Calculated properties

1. AgZn2Ga (space group Imm2): r2SCAN average Ag Bader charge -0.26 e, average Zn Bader charge 0.12 e, average Ga Bader charge 0.02 e
2. RbVS2 (space group C2/c): r²SCAN+rVV10 main component Vzz of the EFG tensor at Rb 2.21 ×10²¹ V/m², ηQ(Rb) 0.31, magnitude of the Rb quadrupole coupling constant 7.13 MHz, highest-frequency Rb NQR line 3.62 MHz
3. LaIrPO (space group P4/nmm): r2SCAN (remark: metallic, and in good metals electrons carry most of the heat) ratio of bulk to shear moduli (K/G) 1.93, longitudinal wave speed cL 4.80 km/s, transverse elastic wave velocity vt 2.66 km/s, average speed of sound 2.96 km/s, T_Debye 341 K, lower limit of lattice thermal conductivity 0.84 W/m-K
4. MgBeTe2 (space group I-42d), at T = 600 K: r²SCAN+rVV10 size of cubic forces relative to harmonic forces in per cent for classical thermal motion 28, % of heat-carrying phonon scattering from 4ph processes 25, 100 × κC/(κP + κC) 2
5. Mn2AlO6 (space group P-31m): r²SCAN+U net magnetization 0.6 μB per atom
6. WZrMo2S8 (space group P-6m2): HSE06+D3(BJ) lowest zone-center optical phonon frequency (negative if imaginary) 22.77 cm⁻¹
7. Tl2RhCl6 (space group R-3): r²SCAN+rVV10 free-carrier plasma frequency 1.57 eV, rms electron group velocity at EF 2.19 ×10⁵ m/s, ρ0λ product 46.5 ×10⁻¹⁶ Ω m², smallest intraband plasma frequency 1.53 eV, largest principal value of ωp 1.64 eV, ρλ along the most favorable axis 42.8 ×10⁻¹⁶ Ω m²
8. YHf2N3 (space group P-3m1): r2SCAN free-carrier plasma frequency 6.73 eV, rms electron group velocity at EF 9.31 ×10⁵ m/s, ρ0λ product 10.5 ×10⁻¹⁶ Ω m², smallest intraband plasma frequency 6.70 eV, largest principal value of ωp 6.79 eV, ρλ along the most favorable axis 10.4 ×10⁻¹⁶ Ω m²
9. Cs4SeCl2 (space group I41/amd): r²SCAN+rVV10 ΔHf -1.8 eV/atom
10. InGaSe3 (space group Cmc21): r²SCAN+rVV10 shear elastic modulus 14.5 GPa, E 38.4 GPa, Poisson ratio (ν) 0.32, ρ 5.46 g/cc, bulk modulus (K) 30.7 GPa, universal elastic anisotropy index 7.9
11. LiMnCl3 (space group R-3): SevenNet-0 (machine-learned potential) volume per atom 21 Å³/atom
12. Sc2Hf3N4 (space group C2/m): r²SCAN, with independent particles optical constant k of the film at 365 nm 1.62, film refractive index at 365 nm 1.50
13. BiMg2O2(PO4) (space group Pnma), O-site N, 4c lattice site at (0.26, 0.25, 0.31) in reduced coordinates: r²SCAN with HSE06 band edges spectral width of the emission at T = 300 K (e⁻ capture, initial q = 0) 0.78 eV
14. IGZO (space group P2/m), defect pair of O-site F and Ga-site Al, chemically ordered alloy: HSE06 binding energy of the complex (energy released on pairing) for Fermi energy at the valence band edge 0.08 eV, binding energy of the complex (energy released on pairing) for Fermi energy at mid-gap 0.08 eV, binding energy of the complex (energy released on pairing) for Fermi energy at the conduction band edge 0.08 eV, binding energy of the complex (energy released on pairing) for neutral defects 0.08 eV
15. TlInVBr6 (space group P-31c): HSE06 computed direct gap Eg^dir 2.61 eV, computed energy gap including spin-orbit interaction 2.53 eV
16. BiZrSi2O8 (space group I-4m2): r2SCAN density of electronic states at εF 0.21 per eV per atom
17. Nb2Ru5Ir (space group Pbam): r2SCAN Nb 4d partial density of states at the Fermi level per eV per Nb atom 0.57, Ru 4d partial density of states at the Fermi level per eV per Ru atom 1.04, Ir 5d partial density of states at the Fermi level per eV per Ir atom 0.65
18. MnGa2TeSe3 (space group P1), at T = 300 K: r²SCAN+rVV10 median mean free path of heat-carrying phonons 82 nm, median group speed of heat-conducting phonon modes 1.9 km/s, median τph (heat carriers) 37 ps
19. Cs4GaI5 (space group I4): r²SCAN+rVV10 I 5p-band center vs. VBM (occupied states) -1.13 eV
20. In4PAsSb2 (space group P-4m2): LDA volume per atom 30 Å³/atom
21. In3PS3 (010) (space group Pmn21), outermost layer InS, subsurface S, InS and InP: r²SCAN+rVV10 occupied surface-state energy referenced to the valence band top 0.23 eV, mean in-plane tensile surface stress 0.4 N/m
22. L11 PdAg: r2SCAN unit cell dimension a 2.823 Å, lattice constant c 13.86 Å, ρ 11.15 g/cc, avg. NN distance rNN 2.823 Å, average nearest-neighbor distance around Ag (CN = 12) 2.825 Å
23. Nb3Ru4Mo (space group P4/mmm): PBEsol (remark: doubtful: the cell is unstable against strain in DFT) C11 172.8 GPa, C12 392.0 GPa, C13 203.8 GPa, C33 392.9 GPa, C44 82.27 GPa
24. Na6MgCl8 (space group Fm-3m): r2SCAN ρ 2.13 g/cc, energy relative to competing phases -5 meV atom⁻¹, cohesive energy of the solid 3.35 eV/atom
25. Fe7Cu (space group Fm-3m): r²SCAN+rVV10 ΔHf 0.1 eV/atom
26. NbPdCu (space group I4mm): r2SCAN mean Bader basin volume V_Bader of Nb 14.6 Å^3, mean Bader basin volume V_Bader of Pd 16.6 Å^3, mean Bader basin volume V_Bader of Cu 12.9 Å^3
27. GaSbTe3 (space group P21/m): r2SCAN ρ 5.834 g/cc, avg. NN distance rNN 2.808 Å, unit cell dimension a 7.627 Å, unit cell dimension b 4.086 Å, lattice constant c 10.62 Å, conventional-cell β 98.99 deg
28. La6AsSe3S2 (space group C2/m): r²SCAN+rVV10 elastic modulus c11 178 GPa, elastic modulus c12 25.3 GPa, elastic modulus c13 30.9 GPa, elastic modulus c22 131 GPa, elastic modulus c23 79.4 GPa, elastic modulus c33 123 GPa
29. Ba2SrS3 (space group Immm): r²SCAN+rVV10 formation energy relative to the convex hull 17 meV atom⁻¹, cohesive energy of the solid 5.05 eV/atom, ρ 4.11 g/cc
30. X2-yttrium orthosilicate (space group C2/c): HSE06 computed direct gap Eg^dir 6.51 eV [experiment: optical gap 6.69 eV (8 K)]
31. NiAs-type BaO (space group P63/mmc): PBEsol median photon energy of the optical transitions 7.326 eV
32. InSe2O5F (space group C2221): r2SCAN root mean square displacement (RMSD) of O along the crystallographic a axis at 298 K 0.136 Å, √⟨u_b²⟩ of O at 298 K 0.126 Å, rms vibrational amplitude of oxygen in the c direction at 298 K 0.121 Å, root mean square displacement (RMSD) of F along the crystallographic a axis at 298 K 0.135 Å, √⟨u_b²⟩ of F at 298 K 0.139 Å, rms vibrational amplitude of fluorine in the c direction at 298 K 0.115 Å